Simulation summary

crystal & symmetry & measured & functional & band gap E_g neglecting spin-orbit coupling (r2SCAN) [eV] \\
\hline
NaAgHfF6 & P-31c & - & r²SCAN & 3.64 \\
orthorhombic RhAsSe & Pca21 & - & r²SCAN & 1.04 \\
rucklidgeite (PbBi2Te4) & - & band gap 0.23 eV (an indirect gap, at 17 K, by angle-resolved photoemission, on a single crystal) & r²SCAN & 0.81 \\
triclinic (NH4)2Zn2P6O18·8H2O & P-1 & - & r²SCAN & 5.65 \\
trigonal AgAsSe2 & P3m1 & AgAsSe2 (rocksalt (B1), Fm-3m): band gap 0.9 eV & r²SCAN & 0.44 \\
monoclinic K4V2S7 & C2/m & - & r²SCAN & 1.23 \\
tetragonal CaAg2ZrF8 & I-4 & - & r²SCAN & 2.85 \\
C6H4Au2Cl6N2S2 & C2/c & - & r²SCAN & 1.65 \\
monoclinic OsC3O3I2 & C2/m & - & r²SCAN & 2.26 \\
triclinic C12H15ClN2O5 & P-1 & - & r²SCAN & 3.55 \\
orthorhombic LaSiP3 & Pna21 & - & r²SCAN & 0.70 \\
monoclinic BaTeCl6 & C2/m & - & r²SCAN & 2.23 \\
orthorhombic Li2Si3O7 (lithium trisilicate) & Pbcm & - & r²SCAN & 6.01 \\
monoclinic CsRbMoO4 & P21/m & - & r²SCAN & 5.03 \\
Ca2TeBr2 & P-3m1 & - & r²SCAN & 2.92 \\
rhombohedral Ra2PBr & R-3m & - & r²SCAN & 1.49 \\
LiCuZrSe3 & P21/m & - & r²SCAN & 0.30 \\
triclinic LiUVO6 & P-1 & - & r²SCAN & 2.54 \\
orthorhombic Cs2SnI3Cl & Immm & - & r²SCAN & 1.09 \\
anatase titanium dioxide & - & band gap 3.29 eV (anatase, powder, 300 K, UV-VIS-NIR reflection spectroscopy) & r²SCAN & 2.53 \\
monoclinic CsTlCO3 & C2/m & - & r²SCAN & 3.50 \\
rhombohedral Mg3AsN & R-3c & - & r²SCAN & 2.05 \\
triclinic C12H10N4O3 & P-1 & - & r²SCAN & 1.99 \\
cubic LiVOsGe & F-43m & - & r²SCAN & 0.38 \\